- AlLu$_{3}$O$_{6}$ (Ia$\bar{3}$): hybrid DFT (HSE06) calculated E$_{g}$ (direct) 3.84 eV
- Nb$_{2}$Ga$_{2}$Cu$_{3}$CaO$_{12}$ (Pn$\bar{3}$): hybrid DFT (HSE06) calculated E$_{g}$ (direct) 3.62 eV
- YAs3S6 (P21/m): hybrid DFT (HSE06) calculated E$_{g}$ (direct) 1.34 eV, calculated E$_{gap}$ with SO coupling 1.34 eV
- CuNa$_{2}$SbS$_{3}$ (P2$_{1}$/c): hybrid DFT (HSE06) calculated E$_{g}$ (direct) 2.13 eV, calculated E$_{gap}$ with SO coupling 2.12 eV, calculated minimum direct band gap with spin-orbit coupling 2.12 eV; vs measured: band gap 1.8 eV (monoclinic CuNa2SbS3 type, powder, diffuse reflectance spectroscopy)
- SnHf$_{3}$O$_{8}$ (I$\bar{4}$2m): hybrid DFT (HSE06) calculated E$_{g}$ (direct) 5.61 eV
- Th$_{3}$MnN$_{6}$ (Cmc2$_{1}$): hybrid DFT (HSE06) calculated E$_{g}$ (direct) 0.82 eV
- mercury chromite (Fd$\bar{3}$m): hybrid DFT (HSE06) calculated E$_{g}$ (direct) 3.09 eV, calculated E$_{gap}$ with SO coupling 2.43 eV
- RhNiSr$_{2}$O$_{6}$ (Fm$\bar{3}$m): hybrid DFT (HSE06) calculated E$_{g}$ (direct) 1.19 eV